zinc-blende AlAs, neutral arsenic interstitial (As_i), 54-atom simulation cell; r2SCAN; calculated widest band gap in the vicinity of the Fermi level: 0.373 eV; calculated electronic gap between occupied and empty levels: 0.000 eV [experiment: undoped AlAs (F-43m): band gap = 2.17 eV (298 K)]
orthorhombic La2HfO5 [Cmcm, No. 63], substitutional yttrium on the lanthanum site (Y_La), 1 out of 8; HISS; calculated widest band gap in the vicinity of the Fermi level: 5.821 eV; calculated electronic gap between occupied and empty levels: 5.821 eV
orthorhombic Ba2VN3 [Cmcm, No. 63], substitutional phosphorus on the nitrogen site (P_N) (6-fold site), 1 out of 18; DD-RSH-CAM; calculated widest band gap in the vicinity of the Fermi level: 2.429 eV; calculated electronic gap between occupied and empty levels: 2.429 eV
monoclinic Li4NbFe3O12 [P2, No. 3], neutral antisite lithium on the iron sublattice (Li_Fe) (site 3 of 3), 40-atom simulation cell; r2SCAN (remark: not the ground state); calculated widest band gap in the vicinity of the Fermi level: 0.665 eV
Cs2TlCl5 [I4mm]; HSE06; calculated widest band gap in the vicinity of the Fermi level: 3.370 eV; calculated electronic gap between occupied and empty levels: 3.370 eV
monoclinic CaGa4O7 [C2/c, No. 15], substitutional rhodium on the gallium site (Rh_Ga) (site 2 of 2), 1 out of 8; HISS (remark: doubtful); calculated widest band gap in the vicinity of the Fermi level: 3.455 eV
monoclinic MgCd2S3 [Cm, No. 8]; TASK; calculated widest band gap in the vicinity of the Fermi level: 3.348 eV; calculated electronic gap between occupied and empty levels: 3.348 eV
pyrochlore Ca2Nb2O7, substitutional bismuth on the calcium site (Bi_Ca), 1 out of 8; r2SCAN; calculated widest band gap in the vicinity of the Fermi level: 2.006 eV; calculated electronic gap between occupied and empty levels: 0.000 eV [experiment: undoped Ca2Nb2O7 (phase not stated): band gap = 4.3 eV (powder)]
orthorhombic Ca3MgO4 [Pmmm, No. 47]; TASK; calculated widest band gap in the vicinity of the Fermi level: 5.514 eV; calculated electronic gap between occupied and empty levels: 5.514 eV
rhombohedral RbBrCl2 [R-3m, No. 166], substitutional iodine on the bromine site (I_Br), 1 out of 12; evGW0@PBEsol; calculated widest band gap in the vicinity of the Fermi level: 5.157 eV; calculated electronic gap between occupied and empty levels: 5.157 eV
CoPO4 [Pnma]; r²SCANh (remark: not the ground state); calculated widest band gap in the vicinity of the Fermi level: 1.986 eV; calculated electronic gap between occupied and empty levels: 1.986 eV; maximum site-projected spin moment: 3.178 Bohr magnetons [experiment: ordered moment = 3.1 μB (for Co, neutron powder diffraction)]
tetragonal AgInTe2 [I-42d, No. 122]; vdW-DF; calculated widest band gap in the vicinity of the Fermi level: 0.232 eV; calculated electronic gap between occupied and empty levels: 0.232 eV [experiment: band gap = 0.96 eV]
Ba2SiSe4 [Ama2], neutral Si vacancy, 28-atom cell; PBE0; calculated widest band gap in the vicinity of the Fermi level: 2.942 eV; calculated electronic gap between occupied and empty levels: 2.942 eV
monoclinic La2BiO5 [C2, No. 5], substitutional nitrogen on the oxygen site (N_O) (site 2 of 5), 1 out of 20; HSE06; calculated widest band gap in the vicinity of the Fermi level: 1.761 eV; calculated electronic gap between occupied and empty levels: 1.761 eV; net spin magnetic moment per cell: 1 Bohr magnetons; maximum site-projected spin moment: 0.772 Bohr magnetons
cubic Ba2IrZnO6 [Fm-3m, No. 225]; HISS (remark: not the ground state; doubtful); calculated widest band gap in the vicinity of the Fermi level: 2.276 eV
rhombohedral double perovskite Ba2BiTaO6, neutral antisite tantalum on the barium sublattice (Ta_Ba), 40-atom simulation cell; DD-RSH-CAM; calculated widest band gap in the vicinity of the Fermi level: 1.815 eV; net spin magnetic moment per cell: 1 Bohr magnetons; maximum site-projected spin moment: 0.519 Bohr magnetons [experiment: Ba2BiTaO6 (R-3): band gap = 3.2 eV (film, 40 nm, optical absorption)]
tetragonal Ba3SiO5 [I4/mcm, No. 140]; HISS; calculated widest band gap in the vicinity of the Fermi level: 5.662 eV; calculated electronic gap between occupied and empty levels: 5.662 eV
monoclinic SnHfSi2O7 [C2, No. 5], substitutional germanium on the silicon site (Ge_Si), 16.7% Ge substitution; PBE0; calculated widest band gap in the vicinity of the Fermi level: 4.836 eV; calculated electronic gap between occupied and empty levels: 4.836 eV
RbK3Cu2As2 [Pm]; r²SCAN+D4; calculated widest band gap in the vicinity of the Fermi level: 1.322 eV; calculated electronic gap between occupied and empty levels: 1.322 eV
triclinic Na2Ba2UO2S4 [P-1, No. 2], substitutional chlorine on the oxygen site (Cl_O), 1 out of 6; DD-r²SCANH (remark: doubtful); calculated widest band gap in the vicinity of the Fermi level: 3.001 eV
rhombohedral KGdTe2 [R-3m, No. 166], neutral gadolinium monovacancy (V_Gd), 28-atom simulation cell; PBEsol; calculated widest band gap in the vicinity of the Fermi level: 0.680 eV; calculated electronic gap between occupied and empty levels: 0.000 eV
orthorhombic Mg3MnO4 [Pmmm, No. 47]; HSE06; calculated widest band gap in the vicinity of the Fermi level: 3.934 eV; calculated electronic gap between occupied and empty levels: 3.934 eV; maximum site-projected spin moment: 4.519 Bohr magnetons
Al7P2AsSb4 [R3m]; HSE06; calculated widest band gap in the vicinity of the Fermi level: 1.062 eV; calculated electronic gap between occupied and empty levels: 1.062 eV
molybdite (MoO3); HSE06; calculated widest band gap in the vicinity of the Fermi level: 3.288 eV; calculated electronic gap between occupied and empty levels: 3.288 eV [experiment: band gap = 2.9 eV]